Simulation summary

* Sr3Ag2Mg2P4 in P-3m1, +2% biaxial strain in (10-10), no Poisson relaxation: HSE calculated electronic band gap 0.80 eV
* Ba9Ga4 in I4/m, (001) surface plane, 8.4 Å thick film: HISS calculated electronic band gap 0.00 eV
* WP4O12 in C2/m: HSE calculated electronic band gap 2.16 eV
* CuMg5O6 in C2/m: r2SCAN+U calculated electronic band gap 1.96 eV
* Cs2Hg3Cl8 in C2/m: HSE calculated electronic band gap 4.19 eV
* Sm4Cd2PdPtO12 in P-1: HSE (remark: 4f levels left out) calculated electronic band gap 2.62 eV
* MgInIBrCl in Pmmm: HSE calculated electronic band gap 2.90 eV
* Ca2CdBi2 in Cmc2_1: HSE calculated electronic band gap 0.39 eV
* Ba2Ca2SbTe2Cl in I4/mmm: HSE calculated electronic band gap 1.37 eV
* WSi2 in P6_222: r²SCAN calculated electronic band gap 0.00 eV [experimental value: WSi2 (hexagonal, P6222): band gap 0.4 eV (film, resistivity vs temperature)]
* Tl3Mn2Br8 in C2/m: r2SCAN+U+rVV10 calculated electronic band gap 0.00 eV
* V3Mo4 in I4/mmm, -0.75% equibiaxial strain in (110): r²SCAN calculated electronic band gap 0.00 eV
* BaSi2 in P4332, +1.5% uniaxial strain along [001], other dimensions held: GW (G0W0@r2SCAN) (remark: doubtful) calculated electronic band gap 0.32 eV [experimental value: unstrained BaSi2 (phase not stated): band gap 1.3 eV (approximate value)]
* Hg2ZnO3 in Cmc2_1: GGA-PBEsol calculated electronic band gap 0.00 eV
* Ba2B10O17 in P-1, at the r2SCAN geometry: G0W0@HSE06 calculated electronic band gap 9.47 eV
* BaSiC3 in R-3m: r²SCAN calculated electronic band gap 0.00 eV
* In2Ga5P6Sb in R3m, +2.25% biaxial strain in (0001), no Poisson relaxation: HSE calculated electronic band gap 0.60 eV
* Cu2CdGeTe2S2 in Pmn2_1: HSE06 with spin-orbit coupling calculated electronic band gap 1.45 eV
* Rb4PaNp3S8 in R-3m: HSE calculated electronic band gap 0.00 eV
* LuBO3 in C2/c: HSE calculated electronic band gap 6.81 eV
* Cs2AgFeCl6 in Fm-3m, (110) surface, 14.3 Å film: HSE (remark: not the ground state) calculated electronic band gap 2.20 eV [experimental value: bulk Cs2AgFeCl6 (Fm-3m): band gap 1.55 eV]
* C4Cl4S3 in P-1, -0.75% equibiaxial strain in (001): rVV10 calculated electronic band gap 1.44 eV
* Na5H29I2O24 in P-1: r2SCAN+rVV10 calculated electronic band gap 2.71 eV
* LiNpO2(PO4) in P-1: HSE calculated electronic band gap 3.80 eV
* K2TlLaBr6 in R3: HSE calculated electronic band gap 4.81 eV
* Sc5GeSeS4 in C2/m, +3.6% biaxial strain in the (010) plane, other dimensions held: r²SCAN calculated electronic band gap 0.00 eV
* BeZnS2 in P-4m2, at 1.5 GPa: WC calculated electronic band gap 2.89 eV
* NaLiSrS2 in P3m1: HSE calculated electronic band gap 4.40 eV
* Y3Fe2Zn in P4/mmm: PBEsol+DMFT calculated electronic band gap 0.00 eV
* CaAl2Se4 in I-4: GW (G0W0@r2SCAN) calculated electronic band gap 4.67 eV
* Mn2NiGa martensite in I-4m2: r²SCAN calculated electronic band gap 0.00 eV
* Na2CrSiO4(CO3) in P21/m: r2SCAN+U calculated electronic band gap 0.75 eV